Computed values

Task: estimate the r²SCAN+D4 result for the (010) face of ordered Cd0.2Zn0.8S (space group Imm2, No. 44) (9.6 Å slab).
Answer: computed band gap 2.60 eV
Experiment gives Cd0.2Zn0.8S (alloy, F-43m) a band gap of 3.25 eV (film, 190 nm, optical absorption).

Q: What does r2SCAN meta-GGA give for GaMnIr2 (space group P4/mmm, No. 123) (moments aligned in the same direction)?
A: The magnetization M is 1.00 μB/atom.

Task: estimate the r²SCAN+U result for V4O3F9 (space group P1, No. 1).
Answer: mean Bader atomic volume of vanadium 7.1 Å³, mean Bader atomic volume of oxygen 14.7 Å³ and mean Bader atomic volume of fluorine 13.9 Å³

Task: estimate the r²SCAN+rVV10 result for Cr(O2)F4 (space group P-1, No. 2).
Answer: splitting between the top valence band and the next same-spin band 0.01 eV